{"compound": "BeCaO5Os", "space_group": "C2/c, No. 15", "method": "HSE06 hybrid DFT", "largest magnitude of the magnetisation integrated over one Os-centred atomic sphere [Bohr magnetons]": 0.86, "largest magnitude of the magnetisation integrated over one O-centred atomic sphere [Bohr magnetons]": 0.11}
{"compound": "Au2SrZn5", "space_group": "Immm, No. 71", "method": "r2SCAN meta-GGA", "CIE L*": 89, "color coordinate a*": 0.00, "CIE 1976 b* coordinate": 0.00, "CIE 1976 a,b chroma": 1}
{"compound": "Cd3STe3Zn", "space_group": "R3m, No. 160", "system": "biaxially strained by +3% in the (11-20) plane", "method": "HSE06 hybrid DFT", "strain along the (11-20) plane normal [%]": -2.265}
{"compound": "AlFe5Zr4", "space_group": "P4/mmm, No. 123", "method": "r2SCAN meta-GGA", "Fermi-level DOS projected onto Zr 4d orbitals (per eV per Zr atom)": 0.30, "Fermi-level DOS projected onto Fe 3d orbitals (per eV per Fe atom)": 0.29, "Fermi-level DOS projected onto Al 3p orbitals (per eV per Al atom)": 0.19}
{"compound": "Ca3MgO4", "space_group": "Cmmm", "system": "Ca vacancy, site 2a at 0 0 0, in the growth that favours it most", "method": "r²SCAN with HSE06 band edges", "remark": "further charges may be stable", "ΔE_f(q = +2) with the Fermi energy at the VBM [eV]": 2.12, "ΔE_f(q = +1) with the Fermi energy at the VBM [eV]": 2.58, "ΔE_f(q = 0) with the Fermi energy at the VBM [eV]": 3.38, "ΔE_f(q = -1) with the Fermi energy at the VBM [eV]": 3.40, "ΔE_f(q = -2) with the Fermi energy at the VBM [eV]": 4.57}
{"compound": "4H-zinc sulphide", "space_group": "P63mc, No. 186", "method": "r²SCAN with independent particles and HSE06's gap, at long wavelengths", "long-wavelength birefringence in the independent-particle approximation": 0.009, "zero-frequency IPA refractive index n(0)": 2.28, "measured": "ZnS (phase not stated): refractive index = 2.368 (single crystal, at 589.3 nm, 300 K); ZnS (wurtzite, P63mc): size of the birefringence = 0.02"}
{"compound": "MgTi4N2", "space_group": "Cmcm", "method": "r2SCAN meta-GGA", "shear modulus [GPa]": 99, "Young's modulus (Y) [GPa]": 245}
{"compound": "YMgAgIn", "space_group": "F-43m", "method": "r2SCAN meta-GGA", "average Bader charge of Y [e]": 1.52, "average Bader charge of Mg [e]": 1.51, "average Bader charge of Ag [e]": -1.40, "average Bader charge of In [e]": -1.63}
{"compound": "Ge3N4W", "space_group": "C2/c, No. 15", "method": "r2SCAN meta-GGA", "density [g cm⁻³]": 7.33, "formation energy with respect to competing phases [meV atom⁻¹]": 20, "atomisation energy per atom [eV/atom]": 5.09, "electronic DOS g(E_F) [per eV per atom]": 0.05}
{"compound": "C11H17N5S2", "space_group": "P-1", "method": "r²SCAN+rVV10", "elastic stiffness C44 [GPa]": 8.7, "elastic stiffness C55 [GPa]": 6.7, "elastic stiffness C66 [GPa]": 4.3, "elastic stiffness C14 [GPa]": 1.5, "elastic stiffness C15 [GPa]": 0.1, "elastic stiffness C16 [GPa]": -0.9}
{"compound": "delafossite CuO2Sc", "space_group": "R-3m, No. 166", "method": "HSE06+BSE", "E_b^exc of the direct-exciton ground state [eV]": 0.314, "energy of the lowest optically active exciton [eV]": 3.463, "n_BSE(589 nm)": 2.429, "measured": "exciton binding = 0.38 eV (the top of a reported range from 0.3 eV)"}
{"compound": "AcCuO3Rb", "space_group": "C2/m, No. 12", "method": "r²SCAN+U", "magnetization M [μB/atom]": 0.0}
{"compound": "Ni12P7Y2", "space_group": "P-3, No. 147", "method": "r2SCAN meta-GGA", "Im ε_inter at ħω = 3 eV": 11, "Im ε_inter at ħω = 5 eV": 6.7}
{"compound": "OSe3Te", "space_group": "P1, No. 1", "system": "n-type carriers", "method": "r²SCAN + SOC", "peak relaxation-time-normalized power factor at 300 K [×10¹⁰ W/(m K² s)]": 13, "peak relaxation-time-normalized power factor at 600 K [×10¹⁰ W/(m K² s)]": 24, "peak relaxation-time-normalized power factor at 900 K [×10¹⁰ W/(m K² s)]": 26}
{"compound": "Si3Ge(112) (P-4m2) [diamond structure (110)]/Y2O3(110) (Ia-3) interface", "method": "r²SCAN+rVV10 with HSE06 band edges", "valence-band offset (Si3Ge minus Y2O3) [eV]": 3.62, "conduction-band offset (Si3Ge minus Y2O3) [eV]": -1.24}
{"compound": "Ta4Nb4NiPd3", "space_group": "I4mm", "system": "at 3 GPa", "method": "DFT (PBEsol)", "lowest zone-center optical phonon frequency (negative if imaginary) [cm⁻¹]": 57.08}
{"compound": "Ge7SnTe8(01-15)", "space_group": "R3m, No. 160", "system": "terminated by Sn over 3 Ge, from the bulk band edges", "method": "HSE06 hybrid DFT", "CBM depth below vacuum [eV]": 3.8}
{"compound": "K2ScCrSe4", "space_group": "P2/m", "method": "r²SCAN+rVV10", "principal component of the electric field gradient at the scandium site [×10²¹ V/m²]": 0.70, "EFG asymmetry parameter η at the Sc site": 0.96, "absolute value of the nuclear quadrupole coupling constant of scandium [MHz]": 3.70, "highest Sc NQR frequency [MHz]": 0.715, "principal component of the electric field gradient at the chromium site [×10²¹ V/m²]": 0.57, "EFG asymmetry parameter η at the Cr site": 0.20}
{"compound": "AgRuF7", "space_group": "P21/c", "method": "r²SCAN+rVV10", "hole effective mass along the b axis [m_0]": 0.91, "effective hole mass along the crystallographic c axis [m_0]": 12, "effective hole mass m_h along the reciprocal axis a* [m_0]": 38}
{"compound": "BiO3Y", "space_group": "R-3, No. 148", "system": "300 K", "method": "r2SCAN meta-GGA", "κ_L [W/(m·K)]": 3.3, "lattice thermal conductivity without isotope scattering [W/(m·K)]": 3.3, "polycrystalline lattice thermal conductivity (100 nm grain size) [W/(m·K)]": 2.4, "lattice heat diffusivity [mm²/s]": 1.4, "volumetric heat capacity at constant volume [MJ/(m³ K)]": 2.27, "heat-capacity-weighted mean anharmonic linewidth relative to frequency (%)": 4.1}
{"compound": "Al3O6Y", "space_group": "C2/c, No. 15", "method": "r2SCAN meta-GGA", "ΔE_hull [meV atom⁻¹]": 42, "atomisation energy per atom [eV/atom]": 6.64, "density [g cm⁻³]": 4.14}
{"compound": "Pt2Y2Zr", "space_group": "P4/mbm, No. 127", "method": "r2SCAN meta-GGA", "Im ε_inter at ħω = 3 eV": 11, "Im ε_inter at ħω = 5 eV": 9.5}
{"compound": "P3SSe4Y8", "space_group": "R-3m, No. 166", "method": "r2SCAN meta-GGA", "mean Y Bader volume [Å³]": 15.6, "mean P Bader volume [Å³]": 30.4, "mean Se Bader volume [Å³]": 32.1, "mean S Bader volume [Å³]": 27.9}
{"compound": "Cu2Mn3O8Zn", "space_group": "P4332, No. 212", "method": "r²SCAN+rVV10", "heat of formation [eV/atom]": -1.7}
{"compound": "In2Se3-tet/SnSe heterobilayer", "method": "r²SCAN+rVV10 with HSE06 band edges", "remark": "this method failed a lab check: barrier for holes", "valence-band offset (SnSe minus In2Se3-tet) [eV]": 0.802}
{"compound": "MgHgSi2P4", "space_group": "I-4", "method": "r2SCAN meta-GGA", "m* of holes parallel to the (001) plane [m_0]": 0.77, "effective hole mass along the crystallographic c axis [m_0]": 0.91}
{"compound": "Cl3F2Rb2Sb", "space_group": "P-1, No. 2", "method": "r²SCAN+rVV10", "elastic stiffness C44 [GPa]": 13.2, "elastic stiffness C55 [GPa]": 12.0, "elastic stiffness C66 [GPa]": 8.1, "elastic stiffness C14 [GPa]": -0.5, "elastic stiffness C15 [GPa]": 1.1, "elastic stiffness C16 [GPa]": 1.2}
{"compound": "La3Au4Si2", "space_group": "C2/m", "method": "r2SCAN meta-GGA", "Fermi-level DOS including spin-orbit effects [per eV per atom]": 0.31}
{"compound": "CeClF2", "space_group": "Cmcm", "method": "r²SCAN+U", "ΔE_hull [meV atom⁻¹]": 8, "density [g cm⁻³]": 4.85}
{"compound": "GaIn6Sn2", "space_group": "P-3m1, No. 164", "method": "r2SCAN meta-GGA", "heat of formation [eV/atom]": 0.1}
{"compound": "Ag2Ca", "space_group": "Imma, No. 74", "method": "r²SCAN+rVV10", "density [g cm⁻³]": 6.27, "formation energy with respect to competing phases [meV atom⁻¹]": -22, "atomisation energy per atom [eV/atom]": 3.10, "electronic DOS g(E_F) [per eV per atom]": 0.36}
{"compound": "Ga3Sn2", "space_group": "R-3m", "method": "r2SCAN meta-GGA", "CIE L*": 96, "color coordinate a*": 0.00, "CIE 1976 b* coordinate": 0.00, "CIE 1976 a,b chroma": 0.00}